Q: What does r²SCAN give for the Mg-Pt-Ga compound MgPt3Ga3 (R-3)?
A: The ΔEf is -0.71 eV/atom.

Q: What does r²SCAN give for silver nickel manganese sulfide (Ag2NiMn2S6) (C2/m)?
A: The ΔEf is -0.53 eV/atom.

Q: What does GGA-PBEsol give for NbV3C4 (Pmmm)?
A: The ΔEf is -0.51 eV/atom.

Task: estimate the HSE result for MnNiSe2O8 (P-3m1) (remark: not the ground state).
Answer: ΔEf -0.95 eV/atom

Q: What does r²SCAN give for AgAu6Ga (P4/mmm)?
A: The ΔEf is -0.04 eV/atom.

Q: What does r²SCAN+rVV10 give for TlPbH2Cl8 (P-1)?
A: The ΔEf is -0.82 eV/atom.

Q: What does r²SCAN+U give for lanthanum cerium titanium oxide (LaCeTi2O6) (Pmn21)?
A: The ΔEf is -3.57 eV/atom.

Task: estimate the BLYP result for B2 TiCo.
Answer: ΔEf -0.42 eV/atom
Experiment gives it a formation enthalpy of -82.6 kJ/mol (298 K, direct synthesis calorimetry).